- orthorhombic Al3In2NAs4 (Imm2, #44): r2SCAN cell volume per atom 21.9 Å^3/atom
- monoclinic BiGaO3 (Cm, #8): r2SCAN cell volume per atom 13.0 Å^3/atom
- tetragonal Pt3Ni5 (I-4m2, #119): BEEF-vdW cell volume per atom 13.1 Å^3/atom
- orthorhombic Mn2Pt3Au3 (Pmmm, #47): HISS cell volume per atom 16.1 Å^3/atom
- orthorhombic C4H12Si (Pnma, #62): r2SCAN+rVV10 cell volume per atom 9.2 Å^3/atom
- Ta2Nb7 (C2/m), at 8 GPa: HSE12s cell volume per atom 17.2 Å^3/atom
- tetragonal ordered Cs2Sr2As0.5P0.5Bi (I4mm, #107): r2SCAN cell volume per atom 45.3 Å^3/atom
- tetragonal NiIr2ZnGaGe2 (P4/nmm, #129): r2SCAN cell volume per atom 14.4 Å^3/atom
- cubic Ti3Si (Pm-3n, #223): r2SCAN cell volume per atom 15.5 Å^3/atom
- cubic Pd2ZrIn (Fm-3m, #225): optB88-vdW cell volume per atom 18.1 Å^3/atom
- CaAg2InS4 (I-42m): PET-MAD-S 1.6 (machine-learned potential) cell volume per atom 22.2 Å^3/atom
- hP12-WB2 (P63/mmc): PBE+D3 cell volume per atom 9.0 Å^3/atom [measured: volume 8.91 Å³/atom (diffraction)]
- trigonal CrFe2 (P-3m1, #164): r2SCAN cell volume per atom 11.4 Å^3/atom
- orthorhombic Na2MgO2 (Ibam, #72): r2SCAN cell volume per atom 13.3 Å^3/atom
- MoSe2 (Pa-3): PBEsol cell volume per atom 19.8 Å^3/atom
- orthorhombic Nb3Mo13 (Amm2, #38): r2SCAN cell volume per atom 16.0 Å^3/atom